Computed values

| Compound | Symmetry | Case | expt. | Functional | Remark | Theoretical bandgap [eV] |
|---|---|---|---|---|---|---|
| CsCl-type ruthenium aluminide | - | +1.6% [110] uniaxial strain | unstrained RuAl (Pm-3m): band gap = 0 eV (metallic, no gap) | PBEsol | - | 0.00 |
| YSc₂GaN₄ | No. 65 | using the YSc₂InN₄ cell parameters | - | LDA | - | 0.49 |
| SnWO₄ (stannous tungstate) | No. 62 | - | SnWO4 (β, P213): optical gap = 2.91 eV (powder, microcubes) | r2SCAN+rVV10 | - | 3.14 |
| Cs₂PtBrCl₃ | No. 38 | - | - | HSE06 | - | 3.42 |
| Zn₃Ga₂Te₆ | No. 5 | - | Zn3Ga2Te6 (alloy, F-43m): band gap = 1.53 eV (300 K, handbook value) | HSE06 | - | 1.52 |
| BiSbCl₈ | No. 71 | - | - | LDA | - | 0.00 |
| AgBiSCl₂ | No. 63 | - | - | DD-RSH-CAM with spin-orbit coupling | - | 2.10 |
| vacancy-ordered double perovskite Rb2PdCl6 | Fm-3m | - | - | HSE06 | - | 2.57 |
| Sm₂ZnBi₄ | No. 115 | - | - | r2SCAN+rVV10 | 4f levels left out | 0.00 |
| BaNdO(BO₃) | No. 187 | - | - | HSE06 | 4f levels left out | 4.79 |
| ordered In₀.₅Al₀.₅P | No. 115 | +1.6% [110] uniaxial strain, lateral dimensions fixed | In0.5Al0.5P (alloy, F-43m): smallest direct gap = 2.61 eV (film, 6e+17 carriers per cm³, p-type cladding layer in laser structure, photoreflectance) | HSE06 | - | 2.26 |
| WSnS₄ | No. 187 | - | - | HSE06 | doubtful: the step to a band edge, which was taken from another method's bands, may not hold here | 0.55 |
| GaAlO₃ | No. 8 | - | GaAlO3 (alloy, R-3c): band gap = 6.45 eV (film, XPS energy-loss onset) | PBE0@PBE | - | 5.81 |
| scheelite-type samarium(III) arsenate | - | - | - | HSE06 | 4f levels left out | 6.36 |
| A15 Mo₃Ga | - | - | band gap = 0 eV (A15, a metal, no gap) | r2SCAN | - | 0.00 |
| PbVO₃Cl | No. 14 | - | PbVO3Cl (Pnma): band gap = 2.25 eV (powder, diffuse reflectance) | HSE06 | - | 2.80 |
| LaLu₂O₃F₃ | No. 8 | - | - | HSE06 | - | 6.34 |
| KMn₂P₂ | No. 139 | - | - | r2SCAN+rVV10 | - | 0.00 |
| Sr₂AgBiSe₄ | No. 65 | - | - | HSE06 | - | 1.07 |
| KSnSb | No. 186 | - | optical gap = 0.54 eV (from a Tauc plot for an indirect gap, at an unstated temperature, by diffuse reflectance) | HSE06 | - | 0.72 |
| zinc-blende aluminum arsenide | - | +1.5% [110] uniaxial strain | unstrained AlAs (zinc blende, F-43m): band gap = 2.15 eV (300 K, indirect) | HSE06@PBE | - | 2.00 |
| IrNiGeSi | No. 6 | - | - | r2SCAN+rVV10 | - | 0.00 |
| TbRuSi | No. 129 | - | - | r2SCAN | 4f levels left out | 0.00 |
| FrCs3Cl4 | Pm-3m | - | - | HSE06 | - | 5.94 |